Calculated properties

compound & symmetry & system & theory & remark & net magnetic moment [μB/atom] & expt. \\
\hline
triclinic Ag2CdSeSiTe3 & P1 & - & r2SCAN & - & 0.00 & - \\
tetragonal Cd2CuS4Zn & I-42m & - & r²SCANh & the magnetic order is undecided & 0.00 & - \\
orthorhombic CrFO & Pmmn & - & r²SCAN+U+rVV10 & - & 0.00 & - \\
hexagonal Al9Fe2Sr & P6/mmm & - & r2SCAN & - & 0.00 & - \\
AgInTe2 & I-42d & - & HSE06+D3 & - & 0.00 & - \\
C12H8FeMoN2O4 & P21/m & - & r²SCAN+rVV10 & - & 0.14 & - \\
monoclinic Sc8Te3 & C2/m & - & r2SCAN & - & 0.02 & - \\
monoclinic CoMnO4 & C2/c & - & r²SCAN+U & - & 0.00 & - \\
orthorhombic Ca2O5Pd2 & Pmc21 & - & r2SCAN & - & 0.00 & - \\
CdCl2-type iron dichloride & - & - & PBE & - & 1.33 & saturation moment per atom 1.467 μB (single crystal, in a saturating field, 4.2 K, saturation magnetisation above the metamagnetic transition) \\
MgLa2FeO6 & C2/m & at 6 GPa & WC & - & 0.20 & - \\
rhombohedral F6FeRb & R-3m & - & r²SCAN+SOC & - & 0.37 & - \\
CuFeSc2O6 & Ibca & - & r²SCAN+U & - & 0.00 & - \\
Cs2ZnNp2S6 & C2/m & - & r²SCAN+rVV10 & - & 0.00 & - \\
monoclinic Se6Ta2V & C2/m & - & r²SCAN+rVV10 & - & 0.00 & - \\
orthorhombic FeNi2Pt & F222 & - & r2SCAN & - & 1.26 & - \\
rhombohedral BaKO6PdTa & R3m & - & r²SCAN+rVV10 & - & 0.00 & - \\
Y3MnAl3SiGe & P-6 & spins ferromagnetic & HSE06 & - & 0.34 & - \\
monoclinic Cl7K2O5Os3 & C2/c & - & r2SCAN & - & 0.00 & - \\
PuCl4 & P2/c & - & r²SCAN+rVV10 & - & 0.80 & - \\
monoclinic S4VZr(010) slab & Pc & 12.0 Å thick film & BLYP & - & 0.17 & - \\
cubic CrSbSe(001) slab & P213 & 9.4 Å thick film & r2SCAN & - & 1.00 & - \\
monoclinic Na2Fe(SO4)2·2H2O & P21/c & - & r²SCAN+U & - & 0.00 & - \\
cubic CoFeMoSi & F-43m & - & LDA & - & 0.62 & - \\
rhombohedral AuNi & R-3m & at the lattice parameters of PdAu & r2SCAN & doubtful & 0.35 & - \\
PbMgPuO6 & P-31c & - & r2SCAN & - & 0.00 & - \\
monoclinic Cl6CsVZn & C2 & - & r²SCAN+U+rVV10 & - & 0.00 & - \\
orthorhombic Co6Pd3Rh & Amm2 & - & BEEF-vdW & - & 1.22 & - \\
Ca2CoNpO6 & P21/c & - & r²SCAN+U & - & 0.40 & - \\
tetragonal CaFeGe2Ni & I-4m2 & - & r2SCAN & - & 0.00 & - \\
monoclinic As6Ge2NbTa & Cm & - & r²SCAN+rVV10 & - & 0.00 & - \\
orthorhombic BFe3O5 & Pbam & - & r²SCAN+U & - & 0.00 & - \\